First-principles data

Task: estimate the r²SCAN result for monoclinic Cu5YBa2S6 (C2/m, monoclinic) (at 300 K).
Answer: 50% quantile of the κL-weighted phonon frequency distribution for a 100 nm grain size 42 cm⁻¹ and 90% quantile of the κL-weighted phonon frequency distribution for a 100 nm grain size 119 cm⁻¹

Task: estimate the r2SCAN+rVV10 result for KFe2S3 (Cmcm).
Answer: average volume per atom 22 Å³ per atom
In the lab, it shows a volume of 22.51 Å³/atom (diffraction).

Task: estimate the r²SCAN result for cubic CuNi4Hf (F-43m, cubic).
Answer: abs. cross section per particle volume (small sphere in water, 400–700 nm) 17 μm²/μm³ and abs. cross section per particle volume (small sphere in water, 700–1350 nm) 3.5 μm²/μm³

Task: estimate the AMSET without the carriers' screening of phonons (r2SCAN's bands fitted to HSE06's, with spin-orbit coupling) result for Ga2AlTe3 (C2/m).
Answer: relative contribution of polar optical phonons to hole scattering in the pure crystal at 600 K 88 %, AMSET p-type PF_best/PF_worst at 600 K and the optimal doping for the best axis 3.9, p-type PF_max (AMSET, best axis, 600 K) 18.6 μW/(cm K²), electrical conductivity σ computed with AMSET for 10¹⁹ cm⁻³ hole doping at 600 K 21 S/cm and hole mobility at p = 10¹⁹ cm⁻³ and 600 K (AMSET) 13 cm2/V·s

Task: estimate the r2SCAN+rVV10 result for a film of NiTe2 (0001) on cubic CdS (110).
Answer: closest atomic contact across the interface 2.97 Å and interface dipole -0.50 eV

Task: estimate the HSE06 with spin–orbit coupling result for holes in hexagonal Al3YC3 (P63/mmc, hexagonal).
Answer: absolute Seebeck coefficient S(T = 300 K) at doping level N = 1e+18 cm⁻³ 405 μV K⁻¹, absolute Seebeck coefficient S(T = 300 K) at doping level N = 1e+19 cm⁻³ 214 μV K⁻¹ and absolute Seebeck coefficient S(T = 300 K) at doping level N = 1e+20 cm⁻³ 70 μV K⁻¹

Q: What does PET-OMat-S (machine-learned potential) give for tetragonal Co2TaMg (P4/mmm, tetragonal) (-0.8% biaxial strain in the (001) plane)?
A: The average volume per atom is 14 Å³ per atom.

Q: What does DFT-LDA give for a neutral Pd-on-Au antisite (site 2 of 2) in PdAu4Ag5 (P4/mmm) (40-atom cell)?
A: The average DOS within approximately ±0.4 eV of the Fermi level is 0.328 states/eV per atom.

Task: estimate the DFT-LDA result for hexagonal MoTa2Se4Te2 (P-6m2, hexagonal) (remark: doubtful: it includes the strain energy of another functional's geometry).
Answer: E_f -0.6 eV per atom

Task: estimate the r2SCAN+rVV10 shifted to the HSE06 gap result for monoclinic Mg3CuCl8 (C2/m, monoclinic).
Answer: refractive index at 589 nm in a direction 56° from the a axis 1.73, refractive index at 589 nm at 30° to the c axis 1.83 and refractive index for 589 nm light polarised at an angle of 22° to the b-axis 1.86

Task: estimate the r²SCAN result for δ-tantalum mononitride (Fm-3m, cubic).
Answer: Raman efficiency of the strongest peak 0 ×10⁻⁹ per cm per sr and total Raman efficiency S_tot 0 ×10⁻⁹ per cm per sr

Q: What does CCSD(T) embedded in RPA+ give for diffusion of interstitial fluorine in rutile germania (q = -1) (remark: this method missed its lab check)?
A: The migration barrier along [0 0 1] is 0.08 eV.